Calculated properties

[r2SCAN meta-GGA] Ga3 Sn1 in Cmcm: Drude plasma frequency = 9.91 eV, square root of the mean-square Fermi velocity = 14.0 ×10⁵ m/s, ρ0λ product = 7.40 ×10⁻¹⁶ Ω m², lowest plasma frequency ωp = 9.03 eV, largest principal plasma frequency = 10.62 eV, ρ × λ (best axis) = 6.60 ×10⁻¹⁶ Ω m²
[r2SCAN+U] RbTlPuF6 in P-31c: avg. Bader charge (Rb) = 0.92 e, avg. Bader charge (Tl) = 0.91 e, avg. Bader charge (Pu) = 2.72 e, avg. Bader charge (F) = -0.76 e
[r2SCAN meta-GGA] Al1 Ca1 H5 in P2_1/c: electron Fröhlich coupling constant = 1.56, polaron binding energy for electrons = 179 meV, polaron-renormalized electron effective mass = 1.1 mₑ, hole polaron coupling constant (Froehlich alpha) = 1.66, polaronic binding energy of a hole = 190 meV, polaron-renormalised hole mass = 1.2 mₑ
[r2SCAN+rVV10] amorphous Si72Ca17Y11 oxynitride with 59% N (remark: a learned potential made the glass): κ_min (Cahill-Pohl, 300 K) = 1.3 W/mK, Cahill minimum lattice thermal conductivity κ_min at high temperature = 1.6 W/mK, vL = 7.38 km/s, shear wave velocity = 4.16 km/s
[r2SCAN meta-GGA] Rb2 S6 Ta3 in Cmc2_1: Ta 5d projected DOS at the Fermi level (states/eV per Ta atom) = 0.82, S 3p projected DOS at the Fermi level (states/eV per S atom) = 0.078
[DFT (PBEsol)] Hf2O in P-31m, (11-22) surface: work function = 3.47 eV
[r2SCAN+rVV10] Ag5 As1 Cl2 Se4 in Amm2: electron occupation of the 4d subshell per silver atom = 9.9, occupied Ag 4d band centre relative to the VBM = -3.07 eV, electron occupation of the 4s subshell per arsenic atom = 1.5, occupied As 4s band centre relative to the VBM = -12.43 eV, electron occupation of the 4p subshell per arsenic atom = 2.9, electron occupation of the 4p subshell per selenium atom = 4.6
[DFT-LDA] Nb2 O8 Sr1 Ti1 in C2/m (remark: doubtful): mh* (harmonic average over directions) = 1.884 mₑ
[HSE06 hybrid DFT] Eu1 O7 Si2 Zn2 in Cmcm: computed minimum vertical gap between the valence and conduction bands = 1.95 eV
[r2SCAN+rVV10] CaCd2As2 in P-3m1: V/N = 23.8 Å3/atom; vs experiment: volume 23.99 Å³/atom (diffraction)
[HSE06 hybrid DFT] Au2 Cd2 In1 Sn1 in P-4m2 (remark: doubtful: it includes the strain energy of another functional's geometry): mixing enthalpy with respect to F-43m CdAuSn and F-43m CdAuIn = -1.111 meV atom⁻¹
[HSE06 hybrid DFT] Cl1 Tl1 in Pm-3m: computed minimum vertical gap between the valence and conduction bands = 2.96 eV; vs experiment: smallest direct gap 3.42 eV
[r2SCAN meta-GGA] V4Mo3Ru in Pmmm: E_f = -0.23 eV per atom
[r2SCAN meta-GGA] In3 N2 Sc7 in I4/mmm: net magnetic moment μ = 0.00 μ_B/atom
[HSE06 hybrid DFT] Al1 Ti1 in Pmma (remark: doubtful: it includes the strain energy of another functional's geometry): E_f = -0.40 eV per atom; vs experiment: Al1 Ti1 (L10 (γ), P4/mmm): formation enthalpy -75.3 kJ/mol (298 K)
[r2SCAN meta-GGA] C5 Ti4 W1 in R-3m: Ti 3d projected DOS at the Fermi level (states/eV per Ti atom) = 0.21, W 5d projected DOS at the Fermi level (states/eV per W atom) = 0.43, C 2p projected DOS at the Fermi level (states/eV per C atom) = 0.12
[r2SCAN meta-GGA] YMn2GeC in Cmcm: stiffness coefficient c44 = 65.5 GPa, stiffness coefficient c55 = 91.5 GPa, stiffness coefficient c66 = 70.5 GPa
[HSE06 hybrid DFT] In1 Ni2 O6 Sn1 in R3: largest absolute integrated magnetization in any Ni atomic sphere = 1.52 μ_B
[r2SCAN meta-GGA] Nb2 O4 Sr1 in Pbcm: K0 = 160 GPa
[r2SCAN meta-GGA] Mn1 P2 in Pnnm: rigidity modulus = 112 GPa, Young's modulus of elasticity = 254 GPa
[r2SCAN meta-GGA] SrZrPd2Sb2 in P-3m1: electron occupation of the 4d subshell per zirconium atom = 2.9, mean energy of the filled zirconium 4d states measured from the Fermi level = -2.98 eV, electron occupation of the 4d subshell per palladium atom = 9.4, mean energy of the filled palladium 4d states measured from the Fermi level = -3.60 eV, electron occupation of the 5s subshell per antimony atom = 1.6, mean energy of the filled antimony 5s states measured from the Fermi level = -10.05 eV
[r2SCAN meta-GGA] K3AgGe4 in Pmmn: E_f = -0.24 eV per atom
[r2SCAN meta-GGA] In2 Pt2 Ru1 Sn1 Y3 in Amm2: K0 = 110 GPa
[r2SCAN meta-GGA] inverse spinel Zn2SnO4 in Imma: rms displacement of Zn along the a axis at 298 K = 0.079 angstrom, rms displacement of Zn along the b axis at 298 K = 0.077 angstrom, square root of the c-axis mean-square displacement (MSD) of Zn at 298 K = 0.080 angstrom, rms displacement of Sn along the a axis at 298 K = 0.068 angstrom, rms displacement of Sn along the b axis at 298 K = 0.053 angstrom, square root of the c-axis mean-square displacement (MSD) of Sn at 298 K = 0.061 angstrom
[r2SCAN+U] BaCaMn2O5 in P4/mmm, at 300 K: cubic-to-harmonic force ratio in percent at classical thermal displacements = 16, four-phonon percentage of the total scattering rate of heat-carrying phonons = 7, coherences' conductivity κC as a percentage of total lattice thermal conductivity = 4
[r2SCAN+rVV10] C14H4N4O2S2 in P2_1/c: magnitude of the S quadrupole coupling constant = 32.1 MHz, S NQR frequency ν_NQR (highest line) = 16.1 MHz
[r2SCAN+rVV10] Rb4Hg3Cl10 in I4/mmm: energy above the convex hull = 32 meV atom⁻¹, energy of cohesion = 2.64 eV per atom, volumetric mass density = 4.25 g/cc, heat of formation with spin-orbit effects included = -1.534 eV per atom
[r2SCAN+U] Mn2 Mo1 O6 in P4_2/mnm: V/N = 10.7 Å3/atom
[r2SCAN+rVV10] C10H6Cl6CoN2 in P-4b2: K0 = 17 GPa
[r2SCAN with HSE06 band edges] Al7 N8 Sc1 in Cm, N self-interstitial (N(i)), under the most favorable growth conditions for the defect: defect formation energy at the valence band maximum (q = +3) = 1.83 eV, defect formation energy at the valence band maximum (q = +2) = 1.65 eV, defect formation energy at the valence band maximum (q = 0) = 4.75 eV, defect formation energy at the valence band maximum (q = -1) = 7.76 eV, defect formation energy at the valence band maximum (q = -2) = 13.46 eV, defect formation energy at the valence band maximum (q = -3) = 17.25 eV
[r2SCAN+rVV10] Co1 Ni2 Te3 in P2_1/m: unsigned on-site spin magnetic moment (Co, w/ SOC) = 1.66 μ_B, total spin magnetic moment with spin-orbit coupling = 1.67 μB per formula unit
[r2SCAN+U] Ni4 O5 Zn1 in Immm: energy above the convex hull = 24 meV atom⁻¹, volumetric mass density = 6.82 g/cc